Reported measurements

Experiment gives Ca5(PO4)3F (apatite, P63/m, 42 atoms per cell) a unit cell volume of 523.3 Å³.
Experiments find that Ba2Cu3O4Cl2 (I4/mmm, Z = 2, single crystal, single-crystal X-ray diffraction) has a unit cell volume of 421.4 Å³.
Experiment gives Tm (P63/mmc, 2 atoms per cell) a unit cell volume of 60.26 Å³.
Experiments find that MnTl2GeTe4 (I-42m, 16 atoms per cell, 175 K, diffraction) has a unit cell volume of 491.2 Å³.
Experiments find that Th2Al (tetragonal, I4/mcm, 12 atoms per cell, X-ray diffraction) has a unit cell volume of 340.3 Å³.
Experiments find that CsI (CsCl structure, Pm-3m, 2 atoms per cell, x-ray diffraction) has a unit cell volume of 94.94 Å³.
Experiments find that C6H9O6N (Cc, Z = 4, 294 K, diffraction) has a unit cell volume of 762.4 Å³.
Experiments find that Pr3TiSb5 (P63/mcm, Z = 2, 295 K, diffraction) has a unit cell volume of 474 Å³.
Experiment gives Pr2Zn5Pb (Cmcm, 32 atoms per cell, 200 K, diffraction) a unit cell volume of 677.4 Å³.
Experiments find that NaO2 (Pnnm, 6 atoms per cell, diffraction) has a unit cell volume of 81.19 Å³.
Experiments find that YCo5 (CaCu5 type, P6/mmm, Z = 1) has a unit cell volume of 83.96 Å³.
Experiment gives PdTe2 (CdI2 type, P-3m1, Z = 1, 847 K) a unit cell volume of 74.78 Å³.
Experiments find that AgC3O3N3H2 (P21/c, Z = 4, 123 K, diffraction) has a unit cell volume of 520.4 Å³.
Experiment gives C6H2N3Cl3 (P21, 28 atoms per cell, 80 K, diffraction) a unit cell volume of 403.9 Å³.
Experiment gives UGa5Pd (HoGa5Co type, P4/mmm, 7 atoms per cell) a unit cell volume of 128.1 Å³.
Experiments find that LiV2AgO4F4 (P2/c, 24 atoms per cell, 100 K, diffraction) has a unit cell volume of 276.2 Å³.